| Formula | Symmetry | Theory | Remark | Result | lab value |
|---|---|---|---|---|---|
| C₁₂H₂₂Er₂O₂₃ | P1, No. 1 | r²SCAN+rVV10 | 4f levels left out | energy above the hull (EAH) 96 meV per atom; crystal density 2.72 g/cm³ | - |
| KAcHfO₄ | I4mm, No. 107 | DFT-r2SCAN | - | energy above the hull (EAH) 6 meV per atom; cohesive energy 6.47 eV per atom; crystal density 7.73 g/cm³; formation enthalpy with spin-orbit coupling -3.312 eV per atom | - |
| HfNF | Pmmn, No. 59 | r²SCAN+rVV10 | - | energy above the hull (EAH) 85 meV per atom; cohesive energy 6.94 eV per atom; crystal density 9.09 g/cm³; formation enthalpy with spin-orbit coupling -2.808 eV per atom | - |
| Eu₂OsH₆ | Fm-3m, No. 225 | DFT-r2SCAN | - | energy above the hull (EAH) 0.0 meV per atom; cohesive energy 3.61 eV per atom; crystal density 7.87 g/cm³; formation enthalpy with spin-orbit coupling -0.667 eV per atom | - |
| CaGa2As2 | P2/m | DFT-r2SCAN | - | energy above the hull (EAH) 8 meV per atom; cohesive energy 3.47 eV per atom; crystal density 4.79 g/cm³ | CaGa2As2 (trigonal): density 4.793 g/cm³ (200 K, calculated from X-ray cell) |
| HgInUCl₆ | P-31c, No. 163 | r²SCAN+rVV10 | - | energy above the hull (EAH) 201 meV per atom; cohesive energy 3.41 eV per atom; crystal density 4.14 g/cm³; formation enthalpy with spin-orbit coupling -1.496 eV per atom | - |
| Ce₂MgNi₂ | P4/mbm, No. 127 | DFT-r2SCAN | One structure of this formula that might lie lower, Ce2MgNi2 (from the Materials Project, space group P2_1/c, with 40 atoms in its primitive cell), went uncalculated, so the energy above the hull may be too low | energy above the hull (EAH) 64 meV per atom | - |
| colquiriite-type LiSrAlF₆ | - | DFT-r2SCAN | - | energy above the hull (EAH) 0.0 meV per atom; cohesive energy 5.23 eV per atom; crystal density 3.43 g/cm³ | density 3.45 g/cm³ (trigonal, 300 K) |
| RbAsP₂O₈ | P-3, No. 147 | DFT-r2SCAN | - | energy above the hull (EAH) 0.0 meV per atom; cohesive energy 4.82 eV per atom; crystal density 3.54 g/cm³ | - |
| C10H11NO2 | P21 | r²SCAN+rVV10 | - | energy above the hull (EAH) 206 meV per atom; cohesive energy 4.90 eV per atom; crystal density 1.42 g/cm³ | - |
| SrPu(BO₃)₂ | R-3, No. 148 | DFT-r2SCAN | - | energy above the hull (EAH) 53 meV per atom; cohesive energy 6.51 eV per atom; crystal density 5.63 g/cm³; formation enthalpy with spin-orbit coupling -3.084 eV per atom | - |
| CsCu2NbTe4 | Pna21 | r²SCAN+rVV10 | - | energy above the hull (EAH) 0.0 meV per atom; cohesive energy 3.82 eV per atom; crystal density 5.65 g/cm³; formation enthalpy with spin-orbit coupling -0.582 eV per atom | - |
| Cs₂LiInSb₂ | Ibam, No. 72 | r²SCAN+rVV10 | - | energy above the hull (EAH) 0.0 meV per atom; cohesive energy 2.57 eV per atom; crystal density 4.82 g/cm³; formation enthalpy with spin-orbit coupling -0.669 eV per atom | - |
| ErYCu2O2S2 | P4mm | DFT-r2SCAN | 4f levels left out | energy above the hull (EAH) 39 meV per atom; crystal density 6.66 g/cm³ | - |
| LaGeN₂ | C2/c, No. 15 | DFT-r2SCAN | - | energy above the hull (EAH) 64 meV per atom; cohesive energy 5.23 eV per atom; crystal density 6.20 g/cm³ | - |
| KLiZnO₂ | C2/m, No. 12 | DFT-r2SCAN | - | energy above the hull (EAH) 0.0 meV per atom; cohesive energy 3.63 eV per atom; crystal density 3.75 g/cm³ | - |
| Rb₂SrSnO₄ | I-4, No. 82 | DFT-r2SCAN | - | energy above the hull (EAH) 68 meV per atom; cohesive energy 4.24 eV per atom; crystal density 4.24 g/cm³; formation enthalpy with spin-orbit coupling -1.998 eV per atom | - |
| delafossite YCuO₂ | R-3m, No. 166 | DFT-r2SCAN | - | energy above the hull (EAH) 21 meV per atom; cohesive energy 6.02 eV per atom; crystal density 5.00 g/cm³ | - |
| KHgBrF2 | P21/m | r²SCAN+rVV10 | - | energy above the hull (EAH) 32 meV per atom; cohesive energy 2.82 eV per atom; crystal density 5.27 g/cm³; formation enthalpy with spin-orbit coupling -1.830 eV per atom | - |
| Nd₂TeO₆ | P2₁2₁2₁, No. 19 | DFT-r2SCAN | 4f levels left out | energy above the hull (EAH) 0.0 meV per atom; crystal density 6.54 g/cm³; formation enthalpy with spin-orbit coupling -2.691 eV per atom | formation enthalpy -2426 kJ/mol (at 298 K, from vapour pressures and drop calorimetry) |
| Ti2VO4 | Fdd2 | r²SCAN+U | - | energy above the hull (EAH) 49 meV per atom; crystal density 4.71 g/cm³ | - |
| Tl2BaSe2 | R-3m | r²SCAN+rVV10 | - | energy above the hull (EAH) 7 meV per atom; cohesive energy 3.68 eV per atom; crystal density 7.02 g/cm³; formation enthalpy with spin-orbit coupling -1.170 eV per atom | - |
| C20H28N6O6S2 | P-1 | r²SCAN+rVV10 | - | energy above the hull (EAH) 130 meV per atom; cohesive energy 4.71 eV per atom; crystal density 1.46 g/cm³ | - |
| C8H16CdCl4N6O2 | P-1 | r²SCAN+rVV10 | - | energy above the hull (EAH) 142 meV per atom; cohesive energy 4.25 eV per atom; crystal density 1.96 g/cm³ | - |